At the DFT (r2SCAN) level, AlO(OH) (space group Cmc21) shows a Kurtz–Perry effective second-harmonic generation coefficient d$_{KP}$ of 0.65 pm/V, a maximum SHG coefficient d for parallel pump and harmonic polarizations of 1.15 pm/V and a nonlinear optical Miller delta δ$_{M}$ of 0.123 pm/V.
According to DFT (r2SCAN), the (111) surface plane of Ga$_{7}$Pd$_{3}$ (space group Im$\bar{3}$m) (terminated by Ga over Pd$_{3}$Ga$_{3}$) has a direction-averaged surface stress (tensile positive) of -0.3 N/m.
According to r²SCAN+rVV10 and PBEsol+U, MnZn$_{4}$Te$_{5}$ (space group Cm) has a position of the strongest infrared absorption band of 178 cm-1, a highest infrared intensity among the vibrational modes of 263 km/mol, a ΣI_IR of 1329 km/mol and a highest LO frequency of the IR-active modes of 214 cm-1.
At the DFT (r2SCAN) level, SrHfAs2 (space group R-3m) shows a real dielectric function ε$_{1}$(633 nm) of 4.5 and an imaginary part of the relative permittivity at 633 nm of 15.
At the r²SCAN+rVV10 level, C$_{13}$H$_{10}$N$_{4}$S (space group C2/c) shows an elastic modulus c$_{11}$ of 34.5 GPa, an elastic modulus c$_{12}$ of 10.7 GPa, an elastic modulus c$_{13}$ of 5.7 GPa, an elastic modulus c$_{22}$ of 14.2 GPa, an elastic modulus c$_{23}$ of 8.0 GPa and an elastic modulus c$_{33}$ of 18.2 GPa.
At the DFT (PBEsol) level, HP3-SiS$_{2}$ ((110) in-plane biaxial strain of -0.8%) (remark: without LO-TO splitting) shows a highest-frequency Γ mode without LO–TO splitting of 544 cm-1. In the lab, unstrained SiS2 (bulk chain structure of edge-sharing tetrahedra, Ibam) shows a highest zone-centre phonon of 630 cm⁻¹ (Raman).
At the DFT (r2SCAN) level, AgZrHf$_{2}$ (space group P4/mmm) shows a DOS at E$_{F}$ of 0.72 per eV per atom.
According to DFT (r2SCAN), Pd4In3Sn (space group Im-3m) has a Fermi-level DOS including spin-orbit effects of 0.28 per eV per atom.
At the r²SCAN with HSE06 band edges level, a tin-on-sodium antisite (Sn$_\text{Na}$) in NaSn$_{2}$P$_{3}$O$_{12}$ (space group R$\bar{3}$c) (under the most favorable growth conditions for the defect) (remark: further charges may be stable) shows a formation energy at the VBM for charge state +3 of -3.71 eV, a formation energy at the VBM for charge state +2 of -3.12 eV and a formation energy at the VBM for charge state +1 of -2.39 eV.
At the HSE06+BSE level, CdMg$_{6}$O$_{7}$ (space group I4/mmm) shows a ground-state direct-exciton binding energy of 0.529 eV, an E$_{X}$ (lowest bright state) of 4.117 eV and a n$_{BSE}$(589 nm) of 1.849.
According to DFT (PBEsol), MgCdBaTe$_{3}$ (space group Cmcm) has a transverse elastic wave velocity in the polycrystal of 1.551 km/s and a Debye temperature from elastic constants of 164.2 K.
According to DFT (r2SCAN), AlMnSr$_{2}$S$_{5}$ (space group P1) has an energy above the ground-state hull of 52 meV per atom, an atomization energy per atom of 4.48 eV per atom and a crystallographic density D$_{x}$ of 3.44 g cm⁻³.
At the LAK level, a neutral Ga vacancy (site 1 of 6) in Ga6P3As2Sb (space group Pmm2) (24-atom cell) (remark: doubtful: the moment doesn't fit the electron count, so bands are partly filled on this k-mesh) shows a computed widest gap in the density of states around E$_{F}$ of 0.762 eV and a computed HOMO-LUMO gap of 0.000 eV.
At the MACE-MPA-0 (machine-learned potential) level, PdTiZr (space group P4/nmm) (remark: without LO-TO splitting) shows a highest-frequency Γ mode without LO–TO splitting of 272 cm-1.
According to r²SCAN+rVV10, CaRe$_{3}$(OH)$_{3}$S$_{4}$·3H$_{2}$O (space group P$\bar{3}$) has an exfoliation energy of 54.0 meV/Å^2, an energy of exfoliation of 70 meV per atom and an exfoliation energy E$_{exf}$ with the layer frozen at its bulk geometry of 114.0 meV/Å^2.
According to DFT (r2SCAN), Zn$_{2}$NiSc (space group Cmcm) has a principal EFG component V$_{zz}$ at the Sc site of 2.71 ×10²¹ V/m², a Sc quadrupolar asymmetry parameter η$_{Q}$ of 0.60, a magnitude of the Sc quadrupole coupling constant of 14.4 MHz, a Sc NQR frequency ν$_{NQR}$ (highest line) of 2.97 MHz, a principal EFG component V$_{zz}$ at the Ni site of 5.31 ×10²¹ V/m² and a Ni quadrupolar asymmetry parameter η$_{Q}$ of 0.15.
According to r²SCAN+U, Cr$_{2}$Sr$_{2}$KF$_{11}$ (space group I4/mmm) has an energy above the ground-state hull of 24 meV per atom and a crystallographic density D$_{x}$ of 3.63 g cm⁻³.
According to DFT (r2SCAN), YHfCu4 (space group P4/mmm) has a principal EFG component V$_{zz}$ at the Y site of -0.56 ×10²¹ V/m², an Y quadrupolar asymmetry parameter η$_{Q}$ of 0.00, a principal EFG component V$_{zz}$ at the Hf site of 4.95 ×10²¹ V/m², a Hf quadrupolar asymmetry parameter η$_{Q}$ of 0.00, a magnitude of the Hf quadrupole coupling constant of 404 MHz and a Hf NQR frequency ν$_{NQR}$ (highest line) of 86.5 MHz.
At the an estimate of Ce³⁺'s light (r²SCAN+U ΔSCF and a learned potential's force constants, scaled to measurement) level, gamma-Y$_{2}$Si$_{2}$O$_{7}$ shows an estimated photon energy of 5d → 4f emission from trivalent cerium of 3.36 eV.
At the hybrid DFT (HSE06) level, the vacancy–lanthanum complex (V$_\text{O}$–La$_\text{Al}$) in corundum (Al$_{2}$O$_{3}$) (remark: a lower state of La_Al–v_O(+3) may be missing) shows a net spin magnetic moment m$_{s}$ at defect charge +3 of 1 μB.
According to DFT (r2SCAN), Ga$_{3}$AgLa$_{3}$ (space group C2/m) has a DOS at E$_{F}$ of 0.52 per eV per atom.
At the DFT (r2SCAN) level, the (100) surface plane of MgRb$_{6}$Cl$_{8}$ (space group Fm$\bar{3}$m) shows a surface energy per unit area of 0.13 J/m2.
According to DFT (r2SCAN), Sc$_{4}$SiCSb (space group Cmcm) has a reflectance at 450 nm of 41 %, a reflectance at 550 nm of 44 %, a reflectance at 633 nm of 43 % and a reflectance at 650 nm of 43 %.
According to r²SCAN+rVV10, Y$_{2}$MoO$_{6}$(110) with a hexagonal NbN(10$\bar{1}$1) overlayer has a shortest distance across the interface of 2.02 angstrom and an interface dipole Δ of -1.10 eV.
At the DFT (r2SCAN) level, ZnPd$_{2}$Ba (space group Pmmn) shows a PDOS(E$_{F}$) of barium 5d orbitals per eV per atom of Ba of 0.48, a PDOS(E$_{F}$) of palladium 4d orbitals per eV per atom of Pd of 0.14 and a PDOS(E$_{F}$) of zinc 3d orbitals per eV per atom of Zn of 0.011.
According to DD-r²SCANH, Ga substituting for Mg (site 2 of 2) in Mg2ZnWO6 (space group R3) (1 in 8) has a computed widest gap in the density of states around E$_{F}$ of 3.904 eV, a computed HOMO-LUMO gap of 0.939 eV, a net magnetic moment of the simulation cell (spin only) of 1 μB and a maximum spin magnetic moment on a single atom of 0.174 μB.
According to DFT (PBEsol), HfTi3O8 (space group C222) has a lowest zone-center optical phonon frequency (negative if imaginary) of 76.53 cm-1, a mean κ$_{lat}$ (T = 300 K) of 4.138 W/m·K and a κ$_{l}$,avg (300 K, no isotope scattering) of 4.142 W/m·K.
According to DFT (r2SCAN), ZnPtY (space group Pnma) has a mean Bader basin volume V$_{Bader}$ of Y of 15.0 Å3, a mean Bader basin volume V$_{Bader}$ of Pt of 27.6 Å3 and a mean Bader basin volume V$_{Bader}$ of Zn of 15.5 Å3.
At the r²SCAN+SOC level, 2H-PbI$_{2}$ shows an intrinsic a-axis thermopower at 900 K of -543 μV K⁻¹ and a Seebeck tensor component S$_{cc}$ at 900 K without doping of 854 μV K⁻¹.
At the DFT (r2SCAN) level, Zn$_{2}$Cd$_{2}$Mg$_{2}$SeS$_{5}$ (space group P1) shows an average ε$_{∞}$ of 4.941 and a n$_{∞}$ (orientational average) of 2.223.
According to DFT (r2SCAN), the (110) surface plane of RhSc$_{3}$C$_{4}$ (space group C2/m) has a surface energy per unit area of 1.56 J/m2.
According to DFT (PBEsol), the (010) surface plane of Sn$_{2}$Se$_{3}$ (space group Pnma) (4.0 Å thick layer) has a surface IP of 5.61 eV.